## ZnGeAs₂ (zinc germanium diarsenide) (R3m, no. 160)
r2SCAN results
incompressibility: 65 GPa

## AlB2-type chromium diboride, under uniaxial strain of +0.5% in the [0001] direction
PBEsol results
density of states N(E) averaged over approximately E_F ± 0.4 eV: 0.687 states/eV per atom
maximum spin magnetic moment on a single atom: 1.141 μB
strain energy per atom: 0.168 meV per atom
uniaxial tensile stress (negative in compression): 1.717 GPa
experimental value: unstrained CrB2 (hexagonal C32 (AlB2-type), P6/mmm): ordered moment 0.5 μB (single crystal, for Cr, neutron scattering)

## ZnSc2O4 (Fd-3m)
r2SCAN results
dimensionless Fröhlich coupling strength for electrons: 1.63
electron-polaron binding energy E_b: 131 meV
polaronic electron mass: 0.66 m_0
Fröhlich α (holes): 3.20
binding energy of the hole polaron: 264 meV
m* (hole polaron): 4.5 m_0

## AgCuHgGeS₄ (I4̄, no. 82), carriers: holes
HSE06 results
smallest principal hole effective mass (HSE06): 0.91 m_0
largest eigenvalue of the HSE06 hole effective mass tensor: 0.95 m_0
assured hole DOS mass m_dh calculated with the HSE06 hybrid functional: 1.50 m_0
hole Fermi surface complexity factor (HSE06): 2.0
assured valence-band Fermi surface complexity factor N_v*K* from HSE06: 2.0
minimum vertical separation between the two highest valence bands near the VBM (HSE06): 0.02 eV

## Cu2CdGeTe2Se2 (Fmm2), temperature: 600, bands: hse06, doping: 19
Boltzmann transport at a constant relaxation time (r2SCAN's bands fitted to HSE06's, with spin-orbit coupling) results
n-type Seebeck coefficient S (10¹⁹ cm⁻³, 600 K, CRTA): -230 μV/K
electron conductivity effective mass at 600 K and a carrier concentration of 10¹⁹ cm⁻³: 0.23 m_0
Fermi surface complexity factor at an electron concentration of 10¹⁹ cm⁻³ and 600 K: 1.4
n-type PF_max (600 K, τ = 10 fs): 8.2 μW/(cm K²)
n-type PF_max (best axis, 600 K, τ = 10 fs): 10.1 μW/(cm K²)
peak σS² along the most favorable axis relative to σS² along the least favorable axis at equal n-type doping (600 K): 1.4

## BaCu₃In₃ (Pmmn, no. 59)
r2SCAN results
volume-normalized absorption cross section of a small nanosphere in water (400–700 nm): 17 μm²/μm³
volume-normalized absorption cross section of a small nanosphere in water (700–1350 nm): 3.9 μm²/μm³

## Cs2LiAl3F12 (R-3m)
r2SCAN results
square root of the c-axis mean-square displacement (MSD) of F at 298 K: 0.118 Å
root mean square atomic displacement (F, ⊥ c, 298 K): 0.112 Å

## CaCu5-type YFe₅, (0001) slab, top layer 3 Fe, then YFe₂
r2SCAN results
work function φ: 4.2 eV

## Mg₅Ta₃N₈ (R3̄m, no. 166)
r2SCAN results
N(E_F) including spin-orbit coupling: 0.16 per eV per atom
atomisation energy per atom including spin-orbit effects: 5.63 eV/atom

## Sm2Pd2In (P4/mbm)
r2SCAN results
plasma frequency along the a axis: 3.6 eV
ħω_p,c: 4.1 eV

## K₃H₅P₄O₁₄ (C2/c, no. 15), (110) slab, top layer H (out of KHPO₂), then a half-occupied layer of O, HPO, K, O, O, O, a half-occupied layer of O, HPO, KPO₂ (out of KHPO₂) and O, from the bulk band edges
r2SCAN results
surface IP: 6.8 eV

## amorphous Hf₀.₆₉Sr₀.₂₃Zr₀.₀₈O₁.₂₂N₀.₃₇
r2SCAN results
remark: a learned potential made the glass
ε(0): 19.374

## ScGe2 (C2/c), Si substituting for Ge (site 2 of 3), 1 in 32
r2SCAN results
lattice parameter along the a axis: 5.398 Å
b lattice parameter: 5.396 Å
lattice parameter c: 15.35 Å
mean distance between the dopant and its 8 nearest neighbours: 2.782 Å
relative change in volume per atom: -0.268 %

## CoPd₂Ni₃GeSi₅ (Pmm2, no. 25)
MACE-MPA-0 (machine-learned potential) results
V/N: 13 Å³ per atom

## Al₃Ge (Pm3̄m, no. 221)
r2SCAN results
incompressibility: 81 GPa

## RaHgF5 (Immm)
r2SCAN results
Ra 6d partial density of states at the Fermi level per eV per Ra atom: 0.020
Hg 5d partial density of states at the Fermi level per eV per Hg atom: 0.54
F 2p partial density of states at the Fermi level per eV per F atom: 0.21